First-principles data

With GGA-PBEsol, we obtain for F4 Pt1 (#109) (ε_[110] = +0.75%, uniaxial) a lattice parameter a of 6.665 Å, a c of 5.835 Å, a crystallographic density Dx of 6.948 g/cm³ and an average nearest-neighbor distance ⟨dNN⟩ of 1.907 Å. In experiments on unstrained F4 Pt1 (Fdd2), the density is 7.08 g/cm³. Calculations on NiAs-type ScTe (#194) with r²SCAN yield a lattice parameter a of 4.136 Å, a c of 6.924 Å, a crystallographic density Dx of 5.586 g/cm³, an average nearest-neighbor distance ⟨dNN⟩ of 2.950 Å, a smallest first-neighbour distance of scandium of 2.950 Å and a distance from Sc to its farthest first-shell neighbor of 2.950 Å. As measured, it has a = 4.122, c = 6.735 Å (NiAs type) and a density of 5.65 g/cm³ (hexagonal, 298 K). With r2SCAN+D3(BJ), we obtain for Po1 Se2 (#2) a lattice parameter a of 4.050 Å, a lattice constant b of 4.488 Å, a c of 5.422 Å, a crystallographic density Dx of 6.930 g/cm³, an average nearest-neighbor distance ⟨dNN⟩ of 2.585 Å and a mean nearest-neighbour (NN) separation for selenium of 2.424 Å. Calculations on Fe3 Ni4 Pt1 (#12) (-1.5% biaxial strain parallel to (010)) with GGA-PBEsol yield a lattice parameter a of 7.888 Å, a lattice constant b of 3.624 Å, a c of 7.050 Å, a crystallographic density Dx of 11.01 g/cm³, an average nearest-neighbor distance ⟨dNN⟩ of 2.434 Å and a smallest first-neighbour distance of iron of 2.417 Å. Calculations on Ti2 W3 (#166) (+1% biaxial strain parallel to (0001)) with r²SCAN yield a lattice parameter a of 4.530 Å, a c of 13.58 Å, a crystallographic density Dx of 13.37 g/cm³, an average nearest-neighbor distance ⟨dNN⟩ of 2.691 Å, a smallest first-neighbour distance of tungsten of 2.626 Å and a distance from W to its farthest first-shell neighbor of 2.782 Å. With HSE, we obtain for ordered Cd0.5Zn0.5Se0.75Te0.25 (#6) a lattice parameter a of 6.996 Å, a lattice constant b of 4.261 Å, a c of 7.375 Å, a crystallographic density Dx of 5.440 g/cm³, an average nearest-neighbor distance ⟨dNN⟩ of 2.539 Å and a conventional unit-cell parameter β of 90.01 deg. Calculations on Ba1 Sn5 (#191) with RPBE yield a lattice parameter a of 5.498 Å and a c of 7.338 Å. As measured, Ba1 Sn5 (P6/mmm) has a = 5.368, c = 7.097 Å (hexagonal, AlB2-derived variant, 300 K, powder x-ray diffraction with Si internal standard). Calculations on C4 N5 S3 (#2) with r2SCAN+D3(BJ) yield a lattice parameter a of 4.154 Å, a lattice constant b of 8.401 Å, a c of 9.912 Å, a crystallographic density Dx of 2.193 g/cm³ and an average nearest-neighbor distance ⟨dNN⟩ of 1.427 Å. Measurements on it find a = 4.446, b = 8.407, c = 9.671 Å (single crystal, 293 K, single-crystal X-ray diffraction, on the paper's own axes). With HSE, we obtain for an As atom occupying a Ge lattice site in Ge1 O5 Y2 (#15) (1 of 4 replaced) a lattice parameter a of 15.11 Å, a lattice constant b of 6.807 Å, a c of 10.47 Å, an average nearest-neighbor distance at the 4-coordinate dopant site of 1.797 Å and a volume change per atom of -0.092 %. With r²SCAN, we obtain for Cu1 Ge2 La2 Ni1 (#187) a lattice parameter a of 4.198 Å, a c of 8.529 Å, a crystallographic density Dx of 6.955 g/cm³ and an average nearest-neighbor distance ⟨dNN⟩ of 2.677 Å. With r²SCAN, we obtain for S substituting for Se in CdZnSe2 (I-42d) (1 in 16) a lattice parameter a of 5.909 Å, a c of 11.62 Å, an average nearest-neighbor distance at the 4-coordinate dopant site of 2.463 Å and a volume change per atom of -0.854 %. With r²SCAN, we obtain for Ru3CoAgAl5 (Cm) a lattice parameter a of 14.52 Å, a lattice constant b of 3.100 Å and a c of 6.333 Å.